DFT results

- orthorhombic Sc2SbO (Pmmn, no. 59): PBEsol with the coupling to phonons (remark: relaxed again into space group P4/nmm) Sommerfeld constant γ 4.92 mJ/(mol K²)
- LaPtCuSn2 (I-4m2), 119Sn Mössbauer spectrum: DFT-r2SCAN Sn IS vs. CaSnO3 or SnO2 1.68 mm/s, ΔEQ(Sn) -0.84 mm/s, Vzz(Sn) 9.80 ×10²¹ V/m², EFG asymmetry (Sn) 0.49
- triclinic CaSi2O5: DFT-HSE06 calculated minimum direct band gap 7.18 eV
- RbMgAsI6 (P312), interstitial I: DD-RSH-CAM (remark: further charges may be stable) (1+/1−) defect level above the top of the valence band 2.11 eV, (1+/1−) defect level below the bottom of the conduction band 1.91 eV
- BaZn2Sn2 (P4/nmm): DFT-r2SCAN volume per atom 25.6 Å³/atom; vs experiment: volume 24.92 Å³/atom (diffraction)
- CaIr2 (P63/mmc): DFT-r2SCAN free-carrier plasma frequency 4.32 eV, RMS Fermi velocity 4.32 ×10⁵ m/s, electrical resistivity times electron MFP 12.1 ×10⁻¹⁶ Ω m², smallest principal plasma frequency 4.23 eV, max. plasma freq. 4.48 eV, resistivity × MFP along the best axis 11.5 ×10⁻¹⁶ Ω m²
- cubic ordered Ga0.875Al0.125P (F-43m, no. 216), self-trapped hole polaron: DFT-r2SCAN (remark: no self-trapped carrier was found) polaron self-trapping energy 0.00 eV
- Na2Ca3Si6O16 (P-1), Ca vacancy, site 2i at 0.47 0.62 0.62: r2SCAN with HSE06 band edges free-to-bound emission linewidth at 300 K (electron capture in charge state -1) 0.85 eV
- cubic BaInSn4 (F-43m, no. 216): DFT-r2SCAN Sn 5s orbital occupancy per atom 1.6, tin 5s band centre (filled states only, Fermi level at zero) -6.83 eV, Sn 5p orbital occupancy per atom 2.6, tin 5p band centre (filled states only, Fermi level at zero) -2.94 eV
- tetragonal Fe5Ni4 (I4/mmm, no. 139): DFT-r2SCAN one-dimensional rms displacement of Fe atoms at 0 K 0.040 Å, one-dimensional rms displacement of Ni atoms at 0 K 0.041 Å
- La15FeGe9 (P63mc): DFT-r2SCAN Ge 4s orbital occupancy per atom 1.4, germanium 4s band centre (filled states only, Fermi level at zero) -7.87 eV, Ge 4p orbital occupancy per atom 3.0, germanium 4p band centre (filled states only, Fermi level at zero) -1.71 eV
- monoclinic Ba6Pt2N (P21/c, no. 14): DFT-r2SCAN Vzz(N) 1.08 ×10²¹ V/m², EFG asymmetry (N) 0.77, absolute value of eQV_zz/h at the nitrogen nucleus 0.534 MHz, frequency of the uppermost N NQR line 0.503 MHz
- ZnS (P3m1): HSE06 with spin–orbit coupling me* (lightest direction) 0.21 m_0, conduction-band effective mass along the heaviest axis 0.38 m_0, electron effective mass mn* (density of states) 0.21 m_0, electron effective density of states (Nc) at 300 K 2.3e+18 cm⁻³, hole effective mass 1.4 m_0, minimum hole effective mass over all directions 1.2 m_0; vs experiment: ZnS (phase not stated): electron mass 0.27 m_e, hole mass 0.58 m_e
- Ba2SrIn (P4/mmm): DFT-r2SCAN formation energy from the elements -0.29 eV/atom
- Na2PuO2Cl4 (C2/m): DFT-r2SCAN electron effective mass mn* (density of states) 14 m_0, electron effective density of states (Nc) at 300 K 1.3e+21 cm⁻³, energy separation to the next conduction band of the same spin 0.07 eV, energy of the opposite-spin conduction band minimum above the CBM 0.30 eV, hole effective mass 2.8 m_0, valence-band density-of-states effective mass 2.3 m_0
- monoclinic boron trisulfide (B2S3) (Cc, no. 9): DFT-r2SCAN electronic part of the relative permittivity (εel) 6.67, lowest optical phonon frequency at Γ 171 cm⁻¹, highest Γ-point phonon frequency including LO–TO splitting 802 cm⁻¹, mean polar phonon frequency 513 cm⁻¹
- triclinic Pd3InP (P1, no. 1): DFT-r2SCAN shear modulus 25.1 GPa, Young's modulus (Y) 70.0 GPa, Poisson ratio 0.39, density 9.19 g cm⁻³, bulk modulus of elasticity 99.6 GPa, A^U 2.5
- monoclinic CsAgAcBr5 (C2/c, no. 15): r2SCAN+rVV10 distance to the convex hull 112 meV per atom, cohesive energy Ec 3.62 eV/atom, density 4.52 g cm⁻³, formation energy per atom including spin-orbit coupling -1.717 eV/atom
- orthorhombic Mn3HgS4 (Pmm2, no. 25): DFT-PBEsol (remark: not the ground state) volume per atom 22.1 Å³/atom
- alpha-PrIr2Si2: the free ion's multiplets μ_eff (free f ion, 300 K) 3.6 Bohr magnetons
- Ba2ZnO2BrCl (Cm): DFT-PBEsol polycrystalline shear wave velocity 1.891 km/s, Debye characteristic temperature from elastic data 220.3 K
- La4N2Se2S (C2/m): DFT-r2SCAN electronic part of the relative permittivity (εel) 6.80, ionic dielectric constant ε_ion 15.3, index of refraction 2.61, linear birefringence 0.142, normal-incidence reflectance below the band gap 0.199, electronic polarizability 34.9 Å³ per formula unit
- Al4CO4 (Cmc21): DFT-r2SCAN average QTAIM charge of Al 2.50 e, average QTAIM charge of C -3.05 e, average QTAIM charge of O -1.74 e
- Co2Ge3Se3 (R-3): DFT-r2SCAN nearest-neighbour bond length d(Co–Ge) 2.30 Å, nearest-neighbour bond length d(Co–Se) 2.35 Å